First-principles data

Calculations on tetragonal FeRhPdSn (I-4m2) with r2SCAN yield a ΔHf of -0.30 eV per atom. Calculations on B2 CoAl (Pm-3m) (biaxially strained by -1.6% in the (001) plane) with PBE yield an in-plane ρλ product of 19.14 10⁻¹⁶ Ω m², a ρλ figure of merit for c-axis transport of 10.06 10⁻¹⁶ Ω m², a strain energy of 5.568 meV/atom and an avg. in-plane stress (+ = tension) of -4.421 GPa. With PBEsol+DMFT at 600 K with U = 7.5 eV, we obtain for tetragonal RaVHO2 (P4/mmm) (u: 7.5, double counting: following, kelvin: 600) a DMFT magnetic-ion character of the band-edge states (lesser of the two edge values, 0 if there is no gap or a broad band defines it) of 84 %. Calculations on zinc-blende GaP (F-43m) (+1% biaxial strain in the (001) plane, other dimensions held) with GW (G0W0 from PBEsol) yield a calculated minimum direct band gap of 2.522 eV. Experimentally, unstrained GaP (F-43m) has a smallest direct gap of 2.78 eV (298 K, at zone centre). With r2SCAN, we obtain for tetragonal Cr2TeO6 (P42/mnm) an atomic volume of 10.4 Å^3/atom. In experiments on it, the volume is 10.35 Å³/atom (diffraction). With r2SCAN+D3(BJ), we obtain for zinc-blende ZnS (F-43m) a calculated minimum direct band gap of 2.810 eV. When it is measured, the band gap is 3.8 eV (cubic, single crystal). With r2SCAN, we obtain for B33 ZrAl an atomic volume of 19.6 Å^3/atom. With r2SCAN+U, we obtain for beta-U3O8 a largest atomic magnetic moment of 0.90 μB, a spontaneous magnetization of 0.00 T and an E(lowest non-FM order) − E(FM) of -7 meV per magnetic atom. With PBEsol, we obtain for trigonal LuAgCdSe3 (P3m1) a ΔHf of -0.88 eV per atom. Calculations on a (10-10)-oriented film of AuCuSb2 (ca. 11 Å thick, outermost antimony exchanged for silver) with PBE yield an electron work function of 4.48 eV. With HSE06@PBE, we obtain for α-NaFeO2-type KBiS2 a calculated band gap Eg of 2.13 eV. Experimentally, it has a band gap of 1.55 eV (powder, diffuse reflectance). Calculations on tetragonal Mg2InGa (P4/mmm) with r2SCAN yield a smallest principal plasma frequency ħω_p of 9.03 eV. Calculations on trigonal TiNbB (P3m1) (lattice fixed to that of TiNbC) with PBEsol (remark: doubtful) yield an intraband plasma frequency ωp (E ∥ c) of 2.357 eV. With r2SCAN+rVV10, we obtain for CuMgI3 (C222) a crystal density of 4.58 g/cc, a formation energy ΔEcp relative to the most competing phases of 63 meV/atom and a cohesion energy of 2.81 eV per atom. With HSE06, we obtain for orthorhombic Tl2BaPbSe4 (I222) a calculated band gap Eg of 1.04 eV. With PBE, we obtain for cubic LiLa3 (Pm-3m) (remark: doubtful: the cell and its end members may not have kept one structure) a mixing energy relative to La and Li in the Fm-3m structure of 130.1 meV/atom. Calculations on GaAlN2 (P3m1) (+2.4% biaxial strain in the (0001) plane) with PBE yield an effective mass of electrons of 0.22 m_0. With PBE, we obtain for trigonal Al2PAs (P3m1) (biaxially strained by -2.4% in the (11-20) plane) an effective mass of electrons of 0.33 m_0. Calculations on monoclinic BeB2O4 (Cc) (NM calculation) with r2SCAN yield an atomic volume of 7.1 Å^3/atom. Calculations on tetragonal TiAgIr2 (P4/mmm) with revPBE yield a D(E) averaged from about 0.2 eV below to about 0.2 eV above EF of 0.777 states/eV per atom and an average vF of 3.105 10⁵ m/s. Calculations on tetragonal CaO2 (I4/mmm) with r2SCAN yield a ΔHf of -2.08 eV per atom. As measured, CaO2 (I4/mmm) has a formation enthalpy of -157.5 kcal/mol. With PET-OMat-S (machine-learned potential), we obtain for N-phase NaNbO3 an atomic volume of 12.6 Å^3/atom. Measurements on it find a volume of 11.93 Å³/atom (84 K, diffraction). With HSE06@PBE, we obtain for trigonal MgGeN2 (P3m1) (biaxially strained by -0.75% in the (0001) plane) a calculated minimum direct band gap of 1.548 eV. In experiments on MgGeN2 (Pna21), the band gap is 4.28 eV (film, optical transmittance). Calculations on β-Li2TiO3 (C2/c) with r2SCAN+U yield a CV/V (r2SCAN+U, harmonic, T = 298 K) of 3.49 MJ/(m³·K). Calculations on GdGaAl (Imm2) with r2SCAN yield a crystal density of 6.74 g/cc, a formation energy ΔEcp relative to the most competing phases of 37 meV/atom, a cohesion energy of 4.10 eV per atom and a DOS(EF) of 0.47 per eV per atom. With isotropic Eliashberg theory in r2SCAN, we obtain for IrTe2 (P-3m1) a superconducting transition temperature from isotropic Eliashberg theory of 5.2 K. Calculations on Pb substituting for Li in ScLiSn (F-43m) (1 in 8) with PET-OMAD-S (machine-learned potential) yield an energy of substitution of 1.18 eV. With PBEsol, we obtain for cubic Pd3Te4 (Pm-3m) a ΔHf of -0.16 eV per atom. With PBEsol, we obtain for GaBr3 (R-3c) (remark: without LO-TO splitting) an ω_max(Γ) of 201 cm^-1. Calculations on ZrTaSi2 (R-3m) with SevenNet-0 (machine-learned potential) (remark: doubtful: it relaxed to a cell whose proportions differ from the given one's by over 8%) yield an atomic volume of 17.9 Å^3/atom. Calculations on cubic W3Ir (Pm-3n) with r2SCAN yield a crystal density of 19.88 g/cc, a formation energy ΔEcp relative to the most competing phases of 139 meV/atom, a cohesion energy of 7.77 eV per atom and a DOS(EF) of 0.84 per eV per atom. Calculations on Rb3AgCl4 (Pm-3m) with PBEsol (remark: doubtful) yield a direction-averaged hole mass mh (harmonic mean) of 1.105 m_0.